First-principles data

- GaAs0.125P0.5625Sb0.3125/Ge on Ge(110): HSE06 + spin-orbit coupling (remark: this method failed a lab check: barrier for electrons) barrier height for electrons going from GaAs₀.₁₂₅P₀.₅₆₂₅Sb₀.₃₁₂₅ to Ge -0.326 eV
- MgPdPt₂O₆ in Cmmm, orthorhombic, O self-interstitial (Oᵢ): r2SCAN with HSE06 band edges zero-phonon transition energy for electron capture by the q = +1 defect 1.72 eV, lattice relaxation energy for electron capture by the +1 charge state 0.83 eV, luminescence peak if a centre of charge +1 captures an electron radiatively 0.90 eV, free-to-bound emission linewidth at 300 K (electron capture in charge state +1) 0.49 eV
- LaIr2B2 in Fddd: DFT-r2SCAN worst-axis ρ0λ 23.6 ×10⁻¹⁶ Ω m²
- amorphous Al₂HfO₅, Ta at the Hf position (Ta_Hf): DFT-HSE06 (remark: this method failed its lab check; a learned potential made the glass) σ[ε(+1/0)] over sites, level referenced to the VBM 0.18 eV, σ[ε(0/-1)] over sites, level referenced to the VBM 0.37 eV
- NaCeAgSe₃ in P2₁/m, monoclinic: r2SCAN+rVV10 convex hull distance ΔE_hull 45 meV/atom, cohesive energy of the solid 4.09 eV per atom, crystallographic density Dx 5.51 g cm⁻³
- Ca₄AsPO in I4mm, tetragonal, C at the P position (C_P): r2SCAN with HSE06 band edges no. of unpaired e⁻ (charge +1) 2, no. of unpaired e⁻ (charge 0) 1, no. of unpaired e⁻ (charge -1) 0.00
- Ca₅Bi₂OSe in P4/mmm, tetragonal: SG4 calculated smallest direct gap 0.742 eV
- Cd₂ZnSe₂S(110) surface in Cmc2₁, orthorhombic, top layer ZnS, then CdSe, from the bulk band edges: r2SCAN+rVV10 surface electron affinity χ 4.57 eV
- Zr2GeO2 in Cmcm: DFT-r2SCAN crystallographic density Dx 6.64 g cm⁻³, formation energy with respect to competing phases 75 meV/atom, cohesive energy of the solid 6.71 eV per atom, DOS at EF 0.12 per eV per atom
- K₃NbO(PO₄)₂ in P2₁/c, monoclinic: DFT-r2SCAN convex hull distance ΔE_hull 0.0 meV/atom, cohesive energy of the solid 5.36 eV per atom, crystallographic density Dx 3.08 g cm⁻³
- InSbTe₂ in R3m, rhombohedral: r2SCAN + spin-orbit coupling (remark: The undoped crystal's own electrons and holes change the coefficient by 10 μV/K or more up to 10²⁰ per cm³ at 300 K, up to 10²⁰ at 600 K and up to 10²⁰ at 900 K, and the second set's often at heavier doping and lower temperature too. Those values hang on the overlap, and on giving electrons and holes the same relaxation time. r2SCAN can close a real gap. HSE06 gives these bands no gap) undoped thermopower S at 300 K with relaxation time inversely proportional to the DOS -7 uV/K, undoped thermopower S at 600 K with relaxation time inversely proportional to the DOS -2 uV/K
- FeSc₂NpO₈ in Cmmm, orthorhombic: r2SCAN+U mean Fe spin moment together with the spin it induces in its surroundings 5 μB
- Hf2AgZn3 in Fmmm: DFT-r2SCAN average volume per atom 17.1 A^3/atom
- Sr2In2O5 in P4/mmm: DFT-r2SCAN lowest Γ-point phonon frequency excluding acoustic modes (imaginary reported as negative) -79.02 cm^-1
- ordered ZnSe₀.₇₅S₀.₂₅ in R3m, rhombohedral: r2SCAN + spin-orbit coupling intrinsic a-axis conductivity per unit relaxation time (σa/τ) at T = 900 K 5.8e-05 ×10¹⁸ per Ω m s, ratio of c-axis electrical conductivity to relaxation time at 900 K without doping 4.9e-05 ×10¹⁸ per Ω m s
- Tl₂MnCl₄ in P2₁/m, monoclinic: r2SCAN+U+rVV10 mean Mn spin moment together with the spin it induces in its surroundings 5 μB
- TlCuSe2 in I-42d: DFT-r2SCAN formation energy -0.30 eV per atom [experiment: formation enthalpy -97.91 kJ/mol (298 K, EMF with Cu4RbCl3I2 solid electrolyte)]
- rhombohedral BaTiO₃(112̄0) covered by MgAl₂O₄(110): r2SCAN+rVV10 separation work 2.71 J/m2, minimum interfacial distance 1.84 Å, interfacial dipole shift 0.502 eV
- GaAs(110) on a ferroelectric orthorhombic HfO₂(110) substrate: r2SCAN+rVV10 with HSE06 band edges barrier height for holes going from GaAs to HfO₂ 3.74 eV, barrier height for electrons going from HfO₂ to GaAs -0.99 eV [experiment: the interface of HfO2 with GaAs: valence band offset 2 eV (GaAs's edge is the higher, approximate value, photoemission), conduction band offset 1.9 eV (in size)]
- Ba5Ga6H2 in P-3c1: DFT-r2SCAN Ba–H nearest-neighbor distance 2.61 Å, first-neighbor distance r(Ga–Ga) 2.68 Å
- Pd6B in C2/c: DFT-r2SCAN formation energy -0.20 eV per atom
- Rb₂Te₃ in Pnma, orthorhombic, Br at the Te position (Br_Te), site 4c at 0.01 0.25 0.7: r2SCAN+rVV10 with HSE06 band edges donor level (+/0) above Ev 0.58 eV, donor level (+/0) below Ec 0.80 eV, acceptor level (0/-) above Ev 0.64 eV, acceptor level (0/-) below Ec 0.75 eV
- RuVCl₆ in P31m, trigonal: r2SCAN+U+rVV10 principal component of the electric field gradient at the ruthenium site 14.5 ×10²¹ V/m², EFG asymmetry parameter η at the Ru site 0.57, absolute value of the nuclear quadrupole coupling constant of ruthenium 162 MHz, highest pure quadrupole resonance frequency of ruthenium 46.0 MHz, principal component of the electric field gradient at the vanadium site 4.28 ×10²¹ V/m², EFG asymmetry parameter η at the V site 0.08
- Zr₂VAl in P4/mmm, tetragonal: DFT-r2SCAN interband imaginary permittivity ε″ at 3 eV 22, interband imaginary permittivity ε″ at 5 eV 7.8
- RbCeTeS in R3m: r2SCAN+rVV10 calculated energy band gap 0.98 eV
- Cu₂HfTe₂Se in C2/m, monoclinic, Nb at the Hf position (Nb_Hf): r2SCAN with HSE06 band edges zero-phonon transition energy for electron capture by the q = +1 defect 0.65 eV, lattice relaxation energy for electron capture by the +1 charge state 0.10 eV, luminescence peak if a centre of charge +1 captures an electron radiatively 0.55 eV, free-to-bound emission linewidth at 300 K (electron capture in charge state +1) 0.17 eV
- Fe3PdSb8 in P2/m: DFT-r2SCAN Fe–Sb nearest-neighbor distance 2.53 Å, Pd–Sb nearest-neighbor distance 2.69 Å
- SrPd₂ in P6₃/mmc, hexagonal: DFT-r2SCAN principal component of the electric field gradient at the strontium site -0.09 ×10²¹ V/m², EFG asymmetry parameter η at the Sr site 0.00, absolute value of the nuclear quadrupole coupling constant of strontium 0.687 MHz, highest pure quadrupole resonance frequency of strontium 0.114 MHz
- TaMoRh₆ in P6̄m2, hexagonal: DFT-r2SCAN average volume per atom 14.2 A^3/atom
- CoMn₄N₅ in I4/m, tetragonal: DFT-r2SCAN magnetic moment per atom 0.00 Bohr magnetons per atom
- YSi on top of Ga₂AsSb(110): r2SCAN with HSE06 band edges (remark: this method failed a lab check: a barrier's change between two contacts on one III–V crystal; this method failed a lab check: a barrier's change between two nitrides or other such compounds on Si or Ge) n-type Schottky barrier height 0.14 eV, p-type Schottky barrier height 0.27 eV
- AuSnIn₂ in Pm, monoclinic: DFT-PBEsol lowest Γ-point phonon frequency excluding acoustic modes (imaginary reported as negative) 27.16 cm^-1